Computed values

Calculations on orthorhombic intermetallic La2SnBi5 (Cmmm, orthorhombic) with r2SCAN+rVV10 yield an energy above the hull (EAH) of 44 meV atom⁻¹, a crystal binding energy relative to isolated atoms of 3.70 eV atom⁻¹, a density of states at the Fermi energy of 0.54 per eV per atom, a band-structure Sommerfeld coefficient γ_band of 10.24 mJ/(mol K²), a density of 9.88 g/cm3 and a DFT+SOC formation energy of -0.613 eV atom⁻¹.
With r2SCAN, we obtain for orthorhombic intermetallic MgAuGa2 (Cmcm, orthorhombic) an energy above the hull (EAH) of 20 meV atom⁻¹, a crystal binding energy relative to isolated atoms of 3.02 eV atom⁻¹, a density of states at the Fermi energy of 0.28 per eV per atom, a band-structure Sommerfeld coefficient γ_band of 2.60 mJ/(mol K²), a density of 8.36 g/cm3 and a DFT+SOC formation energy of -0.335 eV atom⁻¹.
With PBEsol+DMFT, we obtain for trigonal cobalt aluminum silicide (Co2AlSi2) (P-3m1, trigonal) a linear specific heat coefficient γ of 3.980 mJ/(mol K²).
With r2SCAN, we obtain for tetragonal intermetallic ZrAuSn2 (P4/mmm, tetragonal) an energy above the hull (EAH) of 129 meV atom⁻¹, a crystal binding energy relative to isolated atoms of 4.21 eV atom⁻¹, a density of states at the Fermi energy of 0.47 per eV per atom, a band-structure Sommerfeld coefficient γ_band of 4.44 mJ/(mol K²), a density of 10.27 g/cm3 and a DFT+SOC formation energy of -0.308 eV atom⁻¹.
Calculations on orthorhombic scandium selenide (ScSe) (Cmcm, orthorhombic) with r2SCAN+rVV10 yield an energy above the hull (EAH) of 140 meV atom⁻¹, a crystal binding energy relative to isolated atoms of 5.18 eV atom⁻¹, a density of states at the Fermi energy of 0.43 per eV per atom, a band-structure Sommerfeld coefficient γ_band of 2.04 mJ/(mol K²) and a density of 4.59 g/cm3.
With r2SCAN, we obtain for monoclinic lanthanum scandium zirconium phosphide (La2ScZrP4) (P2/m, monoclinic) an energy above the hull (EAH) of 42 meV atom⁻¹, a crystal binding energy relative to isolated atoms of 5.58 eV atom⁻¹, a density of states at the Fermi energy of 0.23 per eV per atom, a band-structure Sommerfeld coefficient γ_band of 4.40 mJ/(mol K²) and a density of 4.91 g/cm3.
With PBEsol+DMFT, we obtain for NbAu3 (P4/nmm) a linear specific heat coefficient γ of 9.348 mJ/(mol K²).
With r2SCAN, we obtain for tetragonal intermetallic CaNi2Zn4 (I4/mmm, tetragonal) an energy above the hull (EAH) of 94 meV atom⁻¹, a crystal binding energy relative to isolated atoms of 2.67 eV atom⁻¹, a density of states at the Fermi energy of 0.54 per eV per atom, a band-structure Sommerfeld coefficient γ_band of 8.89 mJ/(mol K²) and a density of 6.86 g/cm3.
With r2SCAN, quasi-harmonic to first order, at constant pressure, with the electrons' part, if any, we obtain for SrCa3Sn4O12 (Pm) a r2SCAN isobaric heat capacity at 300 K of 402 J/(mol K).
With r2SCAN, we obtain for orthorhombic intermetallic Y2Co3Sn5 (Cmc21, orthorhombic) an energy above the hull (EAH) of 83 meV atom⁻¹, a crystal binding energy relative to isolated atoms of 4.17 eV atom⁻¹, a density of states at the Fermi energy of 0.55 per eV per atom, a band-structure Sommerfeld coefficient γ_band of 12.9 mJ/(mol K²), a density of 7.97 g/cm3 and a DFT+SOC formation energy of -0.301 eV atom⁻¹.
With r2SCAN, we obtain for rhombohedral chromium vanadium selenide (CrVSe3) (R-3, rhombohedral) an energy above the hull (EAH) of 53 meV atom⁻¹, a crystal binding energy relative to isolated atoms of 4.03 eV atom⁻¹, a density of states at the Fermi energy of 0.17 per eV per atom, a band-structure Sommerfeld coefficient γ_band of 2.05 mJ/(mol K²) and a density of 5.60 g/cm3.
Calculations on cubic intermetallic HfNi4Cd (F-43m, cubic) with PBEsol+DMFT yield a linear specific heat coefficient γ of 13.380 mJ/(mol K²).
With r2SCAN, we obtain for orthorhombic intermetallic Ba3Fe2Sn7 (Cmmm, orthorhombic) an energy above the hull (EAH) of 192 meV atom⁻¹, a crystal binding energy relative to isolated atoms of 3.52 eV atom⁻¹, a density of states at the Fermi energy of 0.55 per eV per atom, a band-structure Sommerfeld coefficient γ_band of 15.6 mJ/(mol K²), a density of 6.49 g/cm3 and a DFT+SOC formation energy of -0.332 eV atom⁻¹.
With r2SCAN, we obtain for Pr11Ni4In9 (Cmmm) an energy above the hull (EAH) of 0.0 meV atom⁻¹, a density of states at the Fermi energy of 0.59 per eV per atom, a band-structure Sommerfeld coefficient γ_band of 33.6 mJ/(mol K²) and a density of 7.41 g/cm3.
Calculations on hexagonal intermetallic ZrAgAu (P-6m2, hexagonal) with r2SCAN yield an energy above the hull (EAH) of 65 meV atom⁻¹, a crystal binding energy relative to isolated atoms of 4.33 eV atom⁻¹, a density of states at the Fermi energy of 0.64 per eV per atom, a band-structure Sommerfeld coefficient γ_band of 4.53 mJ/(mol K²), a density of 11.84 g/cm3 and a DFT+SOC formation energy of -0.356 eV atom⁻¹.
With r2SCAN+rVV10, we obtain for monoclinic La4SbAs2Te (P2/m, monoclinic) an energy above the hull (EAH) of 4 meV atom⁻¹, a crystal binding energy relative to isolated atoms of 5.34 eV atom⁻¹, a density of states at the Fermi energy of 0.29 per eV per atom, a band-structure Sommerfeld coefficient γ_band of 5.44 mJ/(mol K²), a density of 6.25 g/cm3 and a DFT+SOC formation energy of -1.801 eV atom⁻¹.
With PBEsol+DMFT, we obtain for cubic intermetallic TaNb3Co8Ga4 (Pm-3m, cubic) a linear specific heat coefficient γ of 99.31 mJ/(mol K²).
With r2SCAN, we obtain for tetragonal LaRuSiN (P4/nmm, tetragonal) an energy above the hull (EAH) of 0.0 meV atom⁻¹, a crystal binding energy relative to isolated atoms of 6.14 eV atom⁻¹, a density of states at the Fermi energy of 0.22 per eV per atom, a band-structure Sommerfeld coefficient γ_band of 2.12 mJ/(mol K²) and a density of 7.04 g/cm3.
Calculations on tetragonal intermetallic Zr2Ir (I4/mcm, tetragonal) with PBEsol + spin-orbit coupling yield a superconducting pairing gap of 2.8 meV, a superconducting gap spread of 48 %, a London length λL of 100 nm, a coherence length of 6.7 nm, an electronic specific heat coefficient γ including electron-phonon enhancement of 25 mJ/(K² mol of formula units) and an electronic density of states N(EF) for both spin directions of 1.34 per eV per atom. When Zr2Ir (I4/mcm) is measured, the Sommerfeld coefficient is 17.4 mJ/(mol K²) (by heat capacity, on a polycrystal).
Calculations on orthorhombic intermetallic Co2Ir (Cmcm, orthorhombic) with r2SCAN yield an energy above the hull (EAH) of 37 meV atom⁻¹, a crystal binding energy relative to isolated atoms of 5.49 eV atom⁻¹, a density of states at the Fermi energy of 0.86 per eV per atom, a band-structure Sommerfeld coefficient γ_band of 6.09 mJ/(mol K²), a density of 14.1 g/cm3 and a DFT+SOC formation energy of 0.031 eV atom⁻¹.
Calculations on amorphous SnInOx (Sn:In = 57:43) with r2SCAN+rVV10 (remark: a learned potential made the glass) yield a vibrational entropy (300 K) of 2.51 k_B per atom and a ZPVE of 65.4 meV atom⁻¹.
Calculations on rhombohedral intermetallic Ni3In2Sn3 (R-3m, rhombohedral) with PBEsol+DMFT yield a linear specific heat coefficient γ of 10.520 mJ/(mol K²).
Calculations on AuAl2 with Zn on 1 of 7 Au sites and In on 3 of 14 Al sites with r2SCAN yield a volume change relative to the constituent elements of 7.18 %, a heat of formation of -0.352 eV/atom and an energy above competing phases of 0.050 eV/atom.
With PBEsol+DMFT, we obtain for hexagonal vanadium manganese gallium carbide (VMnGaC) (P63mc, hexagonal) a linear specific heat coefficient γ of 23.464 mJ/(mol K²).
With r2SCAN, we obtain for tetragonal intermetallic Ta2Ga5 (P4/mbm, tetragonal) an energy above the hull (EAH) of 11 meV atom⁻¹, a crystal binding energy relative to isolated atoms of 4.53 eV atom⁻¹, a density of states at the Fermi energy of 0.33 per eV per atom, a band-structure Sommerfeld coefficient γ_band of 5.46 mJ/(mol K²), a density of 9.96 g/cm3 and a DFT+SOC formation energy of -0.226 eV atom⁻¹.
With PBEsol, we obtain for cubic Zr4BN3 (Pm-3m, cubic) a frequency of the lowest Γ-point optical mode (negative values denote imaginary frequencies) of 204.7 cm⁻¹, an αV/3 (300 K) of 6.277 ×10⁻⁶ K⁻¹, a thermodynamic Grüneisen parameter γth at 300 K of 1.727, a heat capacity at 300 K under constant pressure of 157.52 J/(mol K) and an entropy at 298.15 K of 143.44 J/(mol K).
Calculations on monoclinic actinium zinc germanide (Ac3ZnGe) (C2/m, monoclinic) with r2SCAN yield an energy above the hull (EAH) of 81 meV atom⁻¹, a crystal binding energy relative to isolated atoms of 3.62 eV atom⁻¹, a density of states at the Fermi energy of 0.77 per eV per atom, a band-structure Sommerfeld coefficient γ_band of 9.10 mJ/(mol K²), a density of 7.99 g/cm3 and a DFT+SOC formation energy of -0.433 eV atom⁻¹.
With r2SCAN, we obtain for tetragonal barium gallium germanide (BaGa3Ge) (I4mm, tetragonal) an energy above the hull (EAH) of 38 meV atom⁻¹, a crystal binding energy relative to isolated atoms of 3.35 eV atom⁻¹, a density of states at the Fermi energy of 0.20 per eV per atom, a band-structure Sommerfeld coefficient γ_band of 2.30 mJ/(mol K²) and a density of 6.14 g/cm3.
Calculations on orthorhombic barium molybdenum oxide (BaMo2O4) (Cmcm, orthorhombic) with PBEsol+DMFT yield a linear specific heat coefficient γ of 6.398 mJ/(mol K²).
With PBEsol+DMFT, we obtain for cubic intermetallic TaNi2Sn (Fm-3m, cubic) a linear specific heat coefficient γ of 4.200 mJ/(mol K²).
With r2SCAN+rVV10, we obtain for amorphous La50Bi39Hf11 oxide (remark: a learned potential made the glass) a vibrational entropy (300 K) of 3.32 k_B per atom and a ZPVE of 49.7 meV atom⁻¹.
Calculations on MnPd8Al2 (C2/m) with r2SCAN yield an energy above the hull (EAH) of 24 meV atom⁻¹, a crystal binding energy relative to isolated atoms of 4.50 eV atom⁻¹, a density of states at the Fermi energy of 0.38 per eV per atom, a band-structure Sommerfeld coefficient γ_band of 9.8 mJ/(mol K²) and a density of 9.88 g/cm3.